formula; symmetry; case; functional; remark; result; measured
LiBa2IO6; Fm-3m; -; r2SCAN; -; "theoretical min. direct gap 3.07 eV; theoretical SOC-corrected band gap 3.07 eV"; -
Mg4InSn; P4/mmm; -; r2SCAN; -; "N_5s(EF) of In in states/(eV·In atom) 0.023; N_5p(EF) of In in states/(eV·In atom) 1.02; N_5s(EF) of Sn in states/(eV·Sn atom) 0.009; N_5p(EF) of Sn in states/(eV·Sn atom) 0.40"; -
VAs6O12; R-3; -; r2SCAN; -; "D_calc 4.23 g/cm^3; E_compound − E_competing phases 91 meV per atom; cohesion energy 4.34 eV atom⁻¹; total DOS at the Fermi energy 0.30 per eV per atom"; -
LaCeSiCl2; P3m1; -; r2SCAN+rVV10; -; "conduction-band effective mass parallel to the ab plane 0.36 m_0; conduction-band effective mass along c 0.73 m_0"; -
Cs2K5GaAs2; C2/m; wavelength: 555, thickness: 200; r2SCAN, from the optical spectrum; -; Drude plasma frequency 2.27 eV; -
RhPO4; Imma; holes; HSE06+SOC; -; "Seebeck coefficient α for a doping density of 1e+18/cm³ at 900 K 798 μV/K; Seebeck coefficient α for a doping density of 1e+19/cm³ at 900 K 600 μV/K; Seebeck coefficient α for a doping density of 1e+20/cm³ at 900 K 402 μV/K; Seebeck coefficient α for a doping density of 1e+21/cm³ at 900 K 207 μV/K"; -
Ti2AlC MAX phase; P6_3/mmc; -; r2SCAN; -; "wavelength of the reflectance dip 630 nm; reflectance R(λ_dip) 43 %"; -
Bi2OS2; P4/nmm; -; HSE06; -; theoretical electronic band gap 1.28 eV; optical gap = 0.99 eV (from a Tauc plot that assumes a direct transition, at an unstated temperature, by diffuse reflectance, on a powder)
Pu2C3-type Y2C3; -; -; r2SCAN+SOC; The undoped crystal's own electrons and holes change the coefficient by 10 μV/K or more up to 10²¹ per cm³ at 300 K, up to 10²¹ at 600 K and up to 10²¹ at 900 K, and the second set's often at heavier doping and lower temperature too. Those values, of which some even have their sign reversed, hang on the overlap, and on giving electrons and holes the same relaxation time. r2SCAN can close a real gap. HSE06 gives these bands no gap; "300 K thermoelectric power (TEP) without doping -16 μV/K; 600 K thermoelectric power (TEP) without doping -15 μV/K; 900 K thermoelectric power (TEP) without doping -20 μV/K"; -
K3Sn2Br7; I4/mmm; -; r2SCAN+SOC; -; "energy separation of the spin-split valence bands 0.00 meV; spin-splitting parameter α of the valence band 0.00 eV Å; conduction-band spin splitting 0.00 meV; k-linear conduction-band spin-splitting coefficient 0.00 eV Å"; -
NiRhB; C2/m; -; r2SCAN; -; "11 component of the elastic stiffness tensor in Voigt notation 304 GPa; 12 component of the elastic stiffness tensor in Voigt notation 242 GPa; 13 component of the elastic stiffness tensor in Voigt notation 198 GPa; 22 component of the elastic stiffness tensor in Voigt notation 329 GPa; 23 component of the elastic stiffness tensor in Voigt notation 255 GPa; 33 component of the elastic stiffness tensor in Voigt notation 323 GPa"; -
ScIn4; I4/m; -; r2SCAN; elastically unstable; "11 component of the elastic stiffness tensor in Voigt notation 54.1 GPa; 12 component of the elastic stiffness tensor in Voigt notation 70.6 GPa; 13 component of the elastic stiffness tensor in Voigt notation 47.5 GPa; 33 component of the elastic stiffness tensor in Voigt notation 78.8 GPa; 44 component of the elastic stiffness tensor in Voigt notation 8.3 GPa; 66 component of the elastic stiffness tensor in Voigt notation 14.1 GPa"; -